Computed values

Experimentally, SiSe2 (Ibam) has a formation enthalpy of -180 kJ/mol (298 K, thermochemical tables). Calculations on orthorhombic SiSe₂ with r2SCAN+D3 yield a formation energy of -0.49 eV per atom.
With DFT-r2SCAN, we obtain for Cu₂ZnO₂ in P-3m1 a formation energy of -0.70 eV per atom.
With DFT-r2SCAN, we obtain for BaLaB12 in P4/mmm a formation energy of -0.57 eV per atom.
Calculations on BaGa2B2S7 in R32 with DFT-PBEsol yield a formation energy of -0.71 eV per atom.
With DFT-r2SCAN, we obtain for NpPu₃S₄ in Pm-3m a formation energy of -2.13 eV per atom.
With r2SCAN+rVV10, we obtain for Sr₂MgAg₃Bi₄ in P-4m2 a formation energy of -0.44 eV per atom.
With DFT-r2SCAN, we obtain for double perovskite LiBa₂IO₆ a formation energy of -2.02 eV per atom.
With SevenNet-l3i5 (machine-learned potential), we obtain for MgSc2HfO6 in P-6m2 a formation energy of -3.15 eV per atom.
With DFT-HSE06, we obtain for ZrVAl₂ in I4/mmm a formation energy of -0.36 eV per atom.
With MACE-MPA-0 (machine-learned potential), we obtain for Cr₂Ru₃Rh₃Zn₄ in Pmmm (periodic 2/2 multilayer) a formation energy of -0.11 eV per atom.
Calculations on Zn2SnSiAs4 in I-4 with r2SCANh yield a formation energy of -0.28 eV per atom.
With DFT-r2SCAN, we obtain for ordered ScSe₀.₂₅S₀.₇₅ in Cmmm a formation energy of -2.04 eV per atom.
Calculations on KMgBiCl₆ in P312 with PET-MAD-S 1.6 (machine-learned potential) yield a formation energy of -1.78 eV per atom.
With DFT-HSE06, we obtain for TiMoAu in P4/nmm a formation energy of -0.33 eV per atom.
Calculations on HgZr₂O₅ in Cmcm with DFT-HSE06 yield a formation energy of -2.67 eV per atom.
With DFT-r2SCAN, we obtain for Sc₅PTe₄ in Immm a formation energy of -1.39 eV per atom.
Calculations on RbTl2MnS4 in I-42m with r2SCAN+rVV10 yield a formation energy of -0.68 eV per atom.
Calculations on ZnSn₃O₇ in P-1 with HSEsol yield a formation energy of -1.70 eV per atom.
Calculations on ZrHSCl in R3m with r2SCAN+rVV10 yield a formation energy of -1.58 eV per atom.
Calculations on YSc3O6 in P21/m with DFT-r2SCAN yield a formation energy of -3.82 eV per atom.
When Cu2OCl2 (Fddd) is measured, the formation enthalpy is -0.7973 eV/atom (298 K). With DFT-r2SCAN, we obtain for melanothallite (Cu₂OCl₂) a formation energy of -0.76 eV per atom.
With DFT-r2SCAN, we obtain for TlSr₂SbO₆ in R-3 a formation energy of -2.12 eV per atom.
With r2SCAN+rVV10, we obtain for Tl₂InBr₅ in I4mm a formation energy of -0.92 eV per atom.
Calculations on ordered TiGe₀.₅Si₀.₅ in Amm2 with DFT-r2SCAN yield a formation energy of -0.69 eV per atom.
Calculations on YMn₂Si₂ in I4/mmm with RPA@PBEsol (remark: doubtful: it includes the strain energy of another functional's geometry) yield a formation energy of -0.63 eV per atom.
Calculations on ZrZn₇ in Fm-3m with PET-MAD-S 1.6 (machine-learned potential) yield a formation energy of -0.04 eV per atom.
With DFT-HSE06, we obtain for PtAuNiGa in P4/mmm (periodic 2/2 multilayer) (remark: doubtful: it includes the strain energy of another functional's geometry) a formation energy of -0.30 eV per atom.
With r2SCAN+rVV10, we obtain for C4H3N3O4Zn in Pca21 a formation energy of -0.43 eV per atom.
Calculations on Eu₂Mo₂O₇ in R-3m with r2SCAN+U yield a formation energy of -2.70 eV per atom.
Calculations on Pd₄Cu₃In in P4/mmm with DFT-r2SCAN yield a formation energy of -0.30 eV per atom.
Calculations on Lu₅Si₃ in P6₃/mcm with r2SCAN0 yield a formation energy of -0.78 eV per atom.
Calculations on V15Pt in Pm-3m with DFT-r2SCAN yield a formation energy of -0.15 eV per atom.